K2TeSOF4 (No. 8), with the lattice vectors of Rb2TeSOF4 / r2SCAN+D4 / one-third of the trace of the high-frequency dielectric tensor 2.381 / static refractive index n(0) averaged over directions 1.543
Al7As6Sb (No. 160) / DFT-PBEsol (remark: doubtful) / one-third of the trace of the high-frequency dielectric tensor 9.962 / mean κ_lat (T = 300 K) 33.38 W/mK / κL (⊥ c, 300 K) 38.73 W/mK / c-axis phonon thermal conductivity κph at T = 300 K 22.69 W/mK / average κL at 300 K (isotopically pure) 33.57 W/mK / static refractive index n(0) averaged over directions 3.156
IrAsSe (No. 198) / DFT-r2SCAN / one-third of the trace of the high-frequency dielectric tensor 15.17 / static refractive index n(0) averaged over directions 3.895 / linear birefringence (e-ray index minus o-ray index) 0.000
ScTaO4 (No. 65), uniaxial strain ε = -2% along [010] / DFT-PBEsol / one-third of the trace of the high-frequency dielectric tensor 5.403 / static refractive index n(0) averaged over directions 2.325
LiCa2PSe (No. 123) / DFT-PBEsol (remark: doubtful) / one-third of the trace of the high-frequency dielectric tensor 7.135 / static refractive index n(0) averaged over directions 2.671
Cs2OsO2F4 (No. 12), uniaxial strain ε = +2.4% along [001] / DFT-PBEsol (remark: doubtful) / one-third of the trace of the high-frequency dielectric tensor 2.736 / static refractive index n(0) averaged over directions 1.654
MgZn5Te6 (No. 156), biaxially strained by +1.6% in the (10-10) plane / DFT-PBEsol (remark: doubtful) / one-third of the trace of the high-frequency dielectric tensor 8.428 / static refractive index n(0) averaged over directions 2.903
MgCd2HgS4 (No. 156) / DFT-PBEsol (remark: doubtful) / one-third of the trace of the high-frequency dielectric tensor 6.619 / static refractive index n(0) averaged over directions 2.573
AlGa3GeO8 (No. 8) / DFT-PBEsol / one-third of the trace of the high-frequency dielectric tensor 3.788 / static refractive index n(0) averaged over directions 1.946
SrCaHf3O8 (Cm) / SOGGA / one-third of the trace of the high-frequency dielectric tensor 3.835 / static refractive index n(0) averaged over directions 1.958
Ba3GeO5 (No. 215) / r2SCAN+D3(BJ) / one-third of the trace of the high-frequency dielectric tensor 3.427 / static refractive index n(0) averaged over directions 1.851 / linear birefringence (e-ray index minus o-ray index) 0.000 [measured: Ba3GeO5 (tetragonal): refractive index = 1.91 (at 589 nm, greatest principal value)]
LiLa2AuO2Se2 (No. 115), biaxially strained by +1.6% in the (001) plane / DFT-PBEsol (remark: doubtful) / one-third of the trace of the high-frequency dielectric tensor 7.951 / static refractive index n(0) averaged over directions 2.820
CaO2 (No. 15), uniaxial strain ε = +1% along [010] / SOGGA11 / one-third of the trace of the high-frequency dielectric tensor 3.228 / static refractive index n(0) averaged over directions 1.797 [measured: unstrained CaO2 (tetragonal, I4/mmm): refractive index = 1.895 (at 589 nm)]
Li2GeF6 (No. 162), with the lattice vectors of Li2SnF6 / DFT-PBEsol / one-third of the trace of the high-frequency dielectric tensor 2.156 / static refractive index n(0) averaged over directions 1.468 / linear birefringence (e-ray index minus o-ray index) 0.009
BaZrN2 (P4/nmm) / DFT-PBEsol (remark: doubtful) / one-third of the trace of the high-frequency dielectric tensor 8.096 / static refractive index n(0) averaged over directions 2.845
GaAl3N4 (Pmn21) / DFT-r2SCAN / one-third of the trace of the high-frequency dielectric tensor 4.473 / static refractive index n(0) averaged over directions 2.115
Ba2AgCuTe2F2 (No. 115), at 1 GPa / DFT-PBEsol (remark: doubtful) / one-third of the trace of the high-frequency dielectric tensor 6.866 / static refractive index n(0) averaged over directions 2.620
sinoite (Si2N2O) / DFT-PBEsol / one-third of the trace of the high-frequency dielectric tensor 3.405 / static refractive index n(0) averaged over directions 1.845 [measured: refractive index = 1.74 (at 589 nm, least principal value)]
CaPb4Se3S2 (No. 8) / DFT-PBEsol (remark: doubtful) / one-third of the trace of the high-frequency dielectric tensor 15.35 / static refractive index n(0) averaged over directions 3.918
Ca3SbBr2Cl (No. 123) / DFT-PBEsol / one-third of the trace of the high-frequency dielectric tensor 5.136 / static refractive index n(0) averaged over directions 2.266 / linear birefringence (e-ray index minus o-ray index) 0.056
B2PAs (No. 122) / DFT-PBEsol (remark: doubtful) / one-third of the trace of the high-frequency dielectric tensor 9.704 / static refractive index n(0) averaged over directions 3.115
Zr2TaNb5O12 (No. 1) / DFT-r2SCAN / one-third of the trace of the high-frequency dielectric tensor 6.347 / static refractive index n(0) averaged over directions 2.519
Fr2Ag2TiTe4 (No. 21) / DFT-PBEsol (remark: doubtful) / one-third of the trace of the high-frequency dielectric tensor 7.010 / static refractive index n(0) averaged over directions 2.648
tialite (Al2TiO5), uniaxial strain ∥ [010]: +2.4%, transverse dimensions constant / r2SCAN+D3(BJ)-ATM / one-third of the trace of the high-frequency dielectric tensor 3.867 / static refractive index n(0) averaged over directions 1.966 [measured: unstrained Al2TiO5 (orthorhombic, Cmcm): refractive index = 2.04 (at 589 nm, greatest principal value)]